Calculated properties

At the GGA-PBEsol level, Mg3P2 [C2/m, #12] (-2.4% equibiaxial strain in (001), other strain components zero) shows a calculated band gap of 1.33 eV. In experiments on unstrained Mg3P2 (Ia-3), the band gap is 1.6 eV (approximate value).

According to SCAN+rVV10, CaZnSn [P4/nmm, #129] has a calculated band gap of 0.00 eV.

According to r2SCAN+rVV10, PdAuIn2 [Fm-3m, #225] has a calculated band gap of 0.00 eV.

At the GGA-PBEsol level, ordered Zn0.5Cd0.25Hg0.25S0.75Se0.25 [Pm, #6] (+2.4% equibiaxial strain in (001), other strain components zero) shows a calculated band gap of 0.42 eV.

According to DD-r2SCANH with spin-orbit coupling, TiO(SeO3) [Pc] has a calculated band gap of 4.48 eV.

According to HSE, Al4SiO8 [C2/m, #12] has a calculated band gap of 6.63 eV. In experiments on Al4SiO8 (mullite, Pbam), the band gap is 7.7 eV (single crystal, 2:1-mullite).

At the SCAN+rVV10 level, the (101) surface of Ca5RhPd4 [P4/mmm, #123] (10.3 Å slab) shows a calculated band gap of 0.00 eV.

According to HSE, LiAgGa2Se4 [I-4, #82] has a calculated band gap of 2.32 eV. In experiments on Li0.5Ag0.5GaSe2 (alloy, I-42d), the band gap is 2.2 eV.

According to B3LYP, NaGe3P3 [Pmc21, #26] (with r2SCAN cell and atomic positions) has a calculated band gap of 2.25 eV. In experiments on NaGe3P3 (Pmc21), the optical gap is 2.06 eV (at an unstated temperature, by diffuse reflectance).

At the r2SCAN+rVV10 level, Ag2SnTe2Se [Cmc21, #36] shows a calculated band gap of 0.17 eV.

At the HSE level, Na3Y3TeS8 [R-3m, #166] shows a calculated band gap of 2.45 eV.

According to HSE, Na3ZnF6 [P21/c] has a calculated band gap of 1.25 eV.

According to BEEF-vdW, BaPbAsCl [Pmm2, #25] has a calculated band gap of 0.00 eV.

At the vdW-DF-C09 level, the (100) surface of ZrMnPt2 [I-4m2, #119] (5.9 Å slab) shows a calculated band gap of 0.00 eV.

At the HSE12s level, FePd2S2 [Ibam, #72] shows a calculated band gap of 0.00 eV.

According to CAM-B3LYP, Y2H2BrI3 [P-6m2, #187] (P3m1-ordered, unlike-pair fraction 15%) has a calculated band gap of 6.78 eV.

At the r²SCAN level, hcp Er (remark: 4f levels left out) shows a calculated band gap of 0.00 eV. In experiments on it, the band gap is 0 eV (a metal, no gap).

At the HSE level, SrCoIrSi2 [I-4m2, #119] shows a calculated band gap of 0.00 eV.

At the r²SCAN level, TiTaMn [Imma, #74] shows a calculated band gap of 0.00 eV.

According to HSE, the (100) surface of MgRh2Zn2 [P4/mbm, #127] (13.8 Å slab) has a calculated band gap of 0.00 eV.

According to r2SCAN+rVV10, C10H8N2 [P21/c, #14] (under an applied pressure of 1.5 GPa) has a calculated band gap of 3.14 eV.

According to optB88-vdW, ordered Hf0.5Ti0.5SeTe [P2/m, #10] (uniaxially strained by +2% along [010], zero transverse strain) has a calculated band gap of 0.00 eV.

According to r2SCAN+rVV10, C11H7ClN4O [P-1] has a calculated band gap of 2.55 eV.

At the DFT-LDA level, CaZn2P2 [P-3m1] shows a calculated band gap of 0.64 eV.